First-principles data

cubic BN co-doped with Be (10^17.9 cm⁻³) and O (10^16.95 cm⁻³) and grown at 1300 °C with an anion share of 0.9 by r2SCAN (remark: in holes, at the solubility limit) -> doping limit in cm⁻³ (log10) 18.20
Gd2S3-type Y2O3 by r2SCAN, averaged at 300 K -> average hole effective mass 2.61 m_e
NiRhSb (P4/nmm) by DFT-r2SCAN -> net magnetic moment μ 0.00 μB per atom
orthorhombic Zn3HgSe2Te2 (No. 25), +1% [100] uniaxial strain by WC -> directionally averaged hole effective mass (harmonic mean) 0.093 m_e
Pd2MnIn (Fm-3m) by DFT-r2SCAN -> formation energy per atom -0.56 eV/atom
orthorhombic BeSe2C2N2 (No. 43) by DFT-HSE06 -> computed smallest valence-to-conduction band separation at the same k-point 4.50 eV
trigonal ordered Sn0.25Si0.75 (No. 156), ε_biax = -2% in the (0001) plane by DFT-PBEsol -> single-crystal elastic constant C44 34.27 GPa, energy relative to the unstrained structure 10.47 meV/atom, direction-averaged in-plane stress σ_ip (positive for tension) -3.712 GPa, ν (Hill average) 0.302, v_L (polycrystal) 6.002 km s⁻¹, v_t (polycrystal) 3.195 km s⁻¹
LaGe2 (P6/mmm) by MS2 -> average DOS within approximately ±0.2 eV of the Fermi level 0.660 states/eV per atom, average Fermi velocity 5.653 10⁵ m/s
KInSnS4 (P2/m) by r2SCAN+rVV10 -> ρ_calc 3.65 g/cc, cohesive energy 3.65 eV/atom; vs measured: KInSnS4 (hexagonal): density 3.249 g/cm³ (calculated from X-ray cell)
trigonal GaYTe (No. 164) by DFT-r2SCAN -> formation energy per atom -1.01 eV/atom
tetragonal MnBaSbF (No. 129) by r2SCAN+rVV10 -> maximum local moment m_max 4.17 Bohr magnetons, μ_0M 0.00 T, ferromagnetic stabilization energy relative to the lowest competing magnetic order -328 meV per magnetic atom; vs measured: ordered moment 3.66 μB (tetragonal ZrCuSiAs-type, for Mn, 4 K, neutron powder diffraction)
orthorhombic PdSb2 (No. 58) by r2SCAN, for the best-conducting or the mean polarisation -> lowest plasmon energy for the most conductive or the average polarisation 16.32 eV
monoclinic RbGeBr3 (No. 7) by DFT-HSE06 -> computed smallest valence-to-conduction band separation at the same k-point 2.51 eV
trigonal Pb2MgAs2 (No. 164) by r2SCAN+rVV10 -> ρ_calc 7.40 g/cc, formation energy ΔE_cp relative to the most competing phases 48 meV/atom, cohesive energy 3.11 eV/atom, DOS at the Fermi level 0.15 per eV per atom
B3 ZnO, external pressure of 9 GPa by DFT-PBEsol -> single-crystal elastic constant C44 52.97 GPa, ν (Hill average) 0.422, v_L (polycrystal) 6.117 km s⁻¹, v_t (polycrystal) 2.241 km s⁻¹, Debye characteristic temperature from elastic data 339.0 K; vs measured: ZnO (P63mc) at ambient pressure: transverse speed of sound 2.72 km/s, Debye temperature 416 K; ZnO (wurtzite, P63mc) at ambient pressure: Poisson's ratio 0.357 (single crystal, 293 K, Hill average from single-crystal constants, ultrasonic pulse); ZnO (zincite, P63mc) at ambient pressure: longitudinal speed of sound 6.4 km/s
orthorhombic HfNBr (No. 59) by r2SCAN+D4 -> hole effective mass in the lightest direction 0.36 m_e, energy separation to the next band at the valence band maximum 0.65 eV, ratio of maximum to minimum in-plane electron effective mass 1.2, electron mass m_n* along the lightest direction parallel to the layers 0.32 m_e
TiFe (Pm-3m) by DFT-PBEsol -> average DOS within approximately ±0.4 eV of the Fermi level 0.402 states/eV per atom
monoclinic SnZr2HfS8 (No. 8), two-dimensional crystal, 1-layer by PET-OMat-S+D3(BJ) (machine-learned potential) -> cleavage energy E_cl 0.38 J m-2
monoclinic TcMoNa2O6 (No. 14) by r2SCAN+rVV10 -> formation energy per atom -2.06 eV/atom
tetragonal AuCa2LiN2 (No. 136) by DFT-HSE06 -> computed energy band gap 1.75 eV
trigonal Cd2CaP2 (No. 164), ε_biax = +1.2% in the (0001) plane by PBE+D4 -> cell volume per atom 22.5 Å³/atom; vs measured: unstrained Cd2CaP2 (P-3m1): volume 22.28 Å³/atom (diffraction)
orthorhombic AlYC (No. 63) by DFT-r2SCAN -> solar absorptivity of a planar surface 52 %, Q_LSP (−ε′/ε″) at 633 nm 0.00, R at 633 nm 42 %, visible light transmission (VLT) at 10 nm film thickness 30 %, absolute reflectance anisotropy between polarizations at 633 nm 2 points, plasma frequency anisotropy ω_p,mid/ω_p,max along the principal axes 0.85
monoclinic NbP5O15 (No. 5) by r2SCAN, of the electrons alone, at long wavelengths -> refr. index 1.681, linear birefringence 0.117
orthorhombic HfPbO3 (No. 55) by DFT-r2SCAN -> cell volume per atom 14.1 Å³/atom; vs measured: volume 13.97 Å³/atom (diffraction)
trigonal NbTiC (No. 156) by DFT-PBEsol -> cell volume per atom 13.2 Å³/atom
rhombohedral BeHgS2 (No. 160) by DFT-PBEsol -> formation energy per atom -0.49 eV/atom
hexagonal SnInTa2S4 (No. 187), +0.75% [0001] uniaxial strain by PET-OMat-S (machine-learned potential) -> energy relative to the unstrained structure 0.462 meV/atom, applied uniaxial stress (σ > 0 for tension) 0.891 GPa
SnS2, two-dimensional crystal, 180°-twisted bilayer, S-on-S stacking by r2SCAN+D3(BJ) -> interlayer binding energy of the bilayer 0.162 J m-2
cubic SnMg4SiO8 (No. 216) by DFT-PBEsol -> formation energy per atom -2.59 eV/atom
orthorhombic NiK2Br3Cl (No. 71) by r2SCAN+rVV10 -> ρ_calc 3.52 g/cc, formation energy ΔE_cp relative to the most competing phases 20 meV/atom, cohesive energy 3.29 eV/atom
monoclinic Zn2NH2Br3 (No. 7) by r2SCAN+rVV10 -> static dielectric constant κ 5.7
hexagonal Pt5Ca (No. 191) by DFT-r2SCAN -> cell volume per atom 18.1 Å³/atom